## NiCo3Al4 (Cmmm, No. 65)
PBEsol+DMFT results
Sommerfeld coefficient γ: 14.904 mJ/(mol K²)

## NiIrGe2 (Pmc2_1, No. 26), SL with (m, n) = (1, 1)
PBEsol+DMFT results
Sommerfeld coefficient γ: 3.312 mJ/(mol K²)

## Cr3WTi2C6 (C2/m, No. 12), uniaxial ε_[010] = -4.5%, ε⊥ = 0
PBEsol+DMFT results
Sommerfeld coefficient γ: 32.38 mJ/(mol K²)

## B11 TiAu (P4/nmm, No. 129), (001) biaxial strain, ε = -1%
PBEsol+DMFT results
Sommerfeld coefficient γ: 2.890 mJ/(mol K²)

## TiIrAl5 (P4/mmm, No. 123)
PBEsol+DMFT results
Sommerfeld coefficient γ: 7.819 mJ/(mol K²)

## NbCrN (P4/nmm, No. 129), (110) face, 4.2-Å-thick slab
PBEsol+DMFT results
Sommerfeld coefficient γ: 5.688 mJ/(mol K²)

## Ta5Ru (Cmmm), (010) surface, 6.8 Å film
PBEsol+DMFT results
Sommerfeld coefficient γ: 17.508 mJ/(mol K²)

## CaPd2P2 (P4/mmm)
PBEsol+DMFT results
Sommerfeld coefficient γ: 3.590 mJ/(mol K²)
expt.: CaPd2P2 (I4/mmm): Sommerfeld coefficient = 6.2 mJ/(mol K²) (by low-temperature heat capacity, on a single crystal)

## GdCoPbSi2 (Fmm2)
PBEsol+DMFT results
Sommerfeld coefficient γ: 3.815 mJ/(mol K²)

## ZrFe4Ge2 (P4_2/mnm, No. 136)
PBEsol+DMFT results
Sommerfeld coefficient γ: 53.186 mJ/(mol K²)

## Hf8Ni4As3P (Cm, No. 8), (001) biaxial strain, ε = -0.75%
PBEsol+DMFT results
Sommerfeld coefficient γ: 26.91 mJ/(mol K²)

## Co6BSnPb (F-43m, No. 216)
PBEsol+DMFT results
Sommerfeld coefficient γ: 40.734 mJ/(mol K²)

## LaCrC2 (Amm2, No. 38)
PBEsol+DMFT results
Sommerfeld coefficient γ: 18.508 mJ/(mol K²)

## SrNi2P2 (I4/mmm, No. 139)
PBEsol+DMFT results
Sommerfeld coefficient γ: 8.035 mJ/(mol K²)

## HoCo3B2 (P6/mmm, No. 191), +3% [11-20] uniaxial strain
PBEsol+DMFT results
Sommerfeld coefficient γ: 9.252 mJ/(mol K²)

## Ti2CoGa (P4/mmm)
PBEsol+DMFT results
Sommerfeld coefficient γ: 15.316 mJ/(mol K²)